{"formula": "orthorhombic Nb3V2Cr", "sg": "#65", "xc": "optB88-vdW", "DOS near E_F (about ±0.2 eV) [states/eV per atom]": 1.419}
{"formula": "RuSi2Al6", "sg": "P-62m", "case": "on the lattice of RuGa2Al6", "xc": "r2SCAN", "remark": "doubtful", "DOS near E_F (about ±0.2 eV) [states/eV per atom]": 0.370}
{"formula": "CaCoNiGe2", "sg": "I-4m2", "case": "-1% biaxial strain in the (001) plane", "xc": "PBEsol+SOC", "DOS near E_F (about ±0.2 eV) [states/eV per atom]": 0.667, "highest spin magnetic moment among all atomic sites [μB]": 0.458, "maximum on-site orbital magnetic moment (absolute value) [μB]": 0.036}
{"formula": "orthorhombic Rh2B", "sg": "#58", "case": "at p = 4 GPa", "xc": "PBEsol", "DOS near E_F (about ±0.2 eV) [states/eV per atom]": 0.857}
{"formula": "rhombohedral Rh3Te2", "sg": "#155", "xc": "r2SCAN", "DOS near E_F (about ±0.2 eV) [states/eV per atom]": 0.608}
{"formula": "cubic NbCu7", "sg": "#225", "case": "at the lattice parameters of CrCu7", "xc": "HISS", "DOS near E_F (about ±0.2 eV) [states/eV per atom]": 0.760}
{"formula": "TiMoN", "sg": "P4/nmm", "xc": "r²SCAN+SOC", "DOS near E_F (about ±0.2 eV) [states/eV per atom]": 0.556}
{"formula": "ZnSe", "sg": "P63/mmc", "xc": "LDA", "DOS near E_F (about ±0.2 eV) [states/eV per atom]": 0.183, "average Fermi velocity [10⁵ m/s]": 3.590}
{"formula": "tetragonal CaY2Cu", "sg": "#123", "xc": "HSEsol+SOC", "DOS near E_F (about ±0.2 eV) [states/eV per atom]": 0.637, "average Fermi velocity [10⁵ m/s]": 3.720}
{"formula": "orthorhombic TaNb5", "sg": "#65", "xc": "r2SCAN", "DOS near E_F (about ±0.2 eV) [states/eV per atom]": 1.383}
{"formula": "tetragonal SrAu4As4", "sg": "#87", "xc": "PBEsol", "DOS near E_F (about ±0.2 eV) [states/eV per atom]": 0.259}
{"formula": "monoclinic Co6PtNi", "sg": "#12", "case": "[100] axis strained uniaxially by +2.4%", "xc": "BEEF-vdW", "DOS near E_F (about ±0.2 eV) [states/eV per atom]": 1.084, "spin polarisation in the vicinity of the Fermi level [%]": -73.68, "highest spin magnetic moment among all atomic sites [μB]": 1.719}
{"formula": "Ni2B", "sg": "I4/mcm", "case": "at 4.5 GPa", "xc": "HSE06", "DOS near E_F (about ±0.2 eV) [states/eV per atom]": 0.370}
{"formula": "cubic Ta2WTi", "sg": "#225", "case": "at the lattice parameters of Ta2WCu", "xc": "rMS-RPBEl", "DOS near E_F (about ±0.2 eV) [states/eV per atom]": 1.335, "average Fermi velocity [10⁵ m/s]": 5.013}
{"formula": "monoclinic Ba3In2Bi4", "sg": "#12", "case": "(010) face, d_slab = 9.8 Å", "xc": "optPBE-vdW", "DOS near E_F (about ±0.2 eV) [states/eV per atom]": 0.424}
{"formula": "hexagonal Zr2InN", "sg": "#194", "case": "[0001] axis strained uniaxially by -1%", "xc": "HISS", "DOS near E_F (about ±0.2 eV) [states/eV per atom]": 0.332, "strain energy [meV/atom]": 0.962, "uniaxial stress (tension positive) [GPa]": -2.122}
{"formula": "YCo4Ga", "sg": "F-43m", "xc": "PBEsol", "DOS near E_F (about ±0.2 eV) [states/eV per atom]": 1.363, "spin polarisation in the vicinity of the Fermi level [%]": -58.00, "highest spin magnetic moment among all atomic sites [μB]": 1.114, "expt.": "YCo4Ga (alloy, P6/mmm): ordered moment 0.9 μB (for Co, 293 K, neutron powder diffraction)"}
{"formula": "orthorhombic La2Rh2Au", "sg": "#65", "case": "(110) face, d_slab = 11.4 Å", "xc": "MGGAC", "DOS near E_F (about ±0.2 eV) [states/eV per atom]": 0.540}
{"formula": "Ti2NbV2Fe", "sg": "C2/m", "xc": "M11-L", "remark": "doubtful: the average over energy may be far from the value at the Fermi level itself, and can even change the other way", "DOS near E_F (about ±0.2 eV) [states/eV per atom]": 0.794}
{"formula": "YZn5", "sg": "F-43m", "xc": "WC", "DOS near E_F (about ±0.2 eV) [states/eV per atom]": 0.386}
{"formula": "rhombohedral W4Pt", "sg": "#166", "xc": "r²SCAN+SOC", "DOS near E_F (about ±0.2 eV) [states/eV per atom]": 0.880}
{"formula": "Cu", "sg": "Fm-3m", "case": "-1% uniaxial strain along [110]", "xc": "WC", "DOS near E_F (about ±0.2 eV) [states/eV per atom]": 0.300, "average Fermi velocity [10⁵ m/s]": 10.86, "directionally averaged bare plasma frequency [eV]": 9.066, "mean ρ_0 × λ over crystal directions [10⁻¹⁶ Ω m²]": 6.552, "expt.": "unstrained Cu (Fm-3m): plasma energy 9.3 eV (bulk, Drude parameter)"}
{"formula": "monoclinic TiSn2Se6", "sg": "#12", "case": "[010] axis strained uniaxially by -1.2%", "xc": "rVV10", "DOS near E_F (about ±0.2 eV) [states/eV per atom]": 0.378, "strain energy [meV/atom]": 0.927, "uniaxial stress (tension positive) [GPa]": -0.709}
{"formula": "trigonal Cu2Al3", "sg": "#164", "case": "(10-10)-plane biaxial strain: -1.6%", "xc": "r²SCAN+D3(BJ)", "DOS near E_F (about ±0.2 eV) [states/eV per atom]": 0.214}